DFT results

compound & symmetry & theory & zero point swelling [% of volume] & volume at 300 K [Å³/atom] & density at 300 K [g/cm³] & static bulk modulus [GPa] & bulk modulus at 0 K [GPa] & bulk modulus at 300 K [GPa] & observed \\
\hline
HfMn$_{6}$Ge$_{6}$ & P6/mmm & DFT-r2SCAN & 0.55 & 14.22 & 8.48 & 142 & 138 & 132 & - \\
CoRu & Pmma & DFT-r2SCAN & 0.46 & 12.26 & 10.84 & 246 & 242 & 235 & - \\
Nb (niobium) & - & DFT-r2SCAN & 0.26 & 18.15 & 8.50 & 174 & 172 & 170 & volume 18.56 Å³/atom (diffraction), density 8.58 g/cm³ (bcc, 293 K, X-ray diffraction), bulk modulus 170 GPa (bcc) \\